a study of an altermagnet's splitting in HSE06 (with r2SCAN's k-mesh correction) predicts that monoclinic K<sub>2</sub>AgCuF<sub>6</sub> (P2<sub>1</sub>/c) (remark: from a coarse k-mesh) has a HSE06-calculated average altermagnetic (AM) splitting of opposite-spin bands of 0.002 eV.
GGA-PBEsol predicts that W2MnB2 (P4/mbm) has a density ρ of 14.19 g/cc and a N(E<sub>F</sub>) of 0.44 per eV per atom.
EAM (force field) gives trigonal NiCuAl (P3m1) (remark: doubtful: it relaxed to a cell whose proportions differ from the given one's by over 8%; without LO-TO splitting) a highest optical phonon frequency at Γ of 250 1/cm.
r²SCAN predicts that Ba(ClO2)(IO3) (Cm) (no spin) has an average volume per atom of 19.5 Å3/atom.
DD-r2SCANH with spin-orbit coupling predicts that tetragonal Cs<sub>2</sub>RbCl<sub>3</sub> (P4/mmm) has a computed E<sub>gap</sub> of 8.58 eV.
r²SCAN predicts that Pt2CdZn (I4/mmm) has a density ρ of 15.06 g/cc, a crystal binding energy relative to isolated atoms of 3.94 eV/atom and a N(E<sub>F</sub>) of 0.243 per eV per atom.
GGA-PBE gives tetragonal Tl<sub>2</sub>HgSnSe<sub>4</sub> (I-42m) an enthalpy of formation of -0.35 eV/atom.
DFT-LDA predicts that zinc-blende lithium iodide (F-43m) has a VRH shear modulus G of 5.08 GPa, a Young's modulus (Voigt–Reuss–Hill average) of 13.99 GPa, an E − E<sub>rocksalt</sub> of 22.25 meV atom⁻¹, a Voigt-Reuss-Hill Poisson ratio ν<sub>VRH</sub> of 0.376 and a longitudinal wave speed c<sub>L</sub> in a polycrystal of 2.624 km/s. In experiments on LiI (Fm-3m), the Poisson's ratio is 0.264 (single crystal, 300 K) and the longitudinal speed of sound is 2.85 km/s (298 K). In experiments on LiI (NaCl structure, Fm-3m), the Young's modulus is 27.45 GPa (polycrystal, 298 K, Voigt-Reuss-Hill average of single-crystal constants, from single-crystal elastic constants). In experiments on LiI (rock salt, Fm-3m), the shear modulus is 10.89 GPa (single crystal, 295 K, Hill average of single-crystal constants, ultrasonic pulse).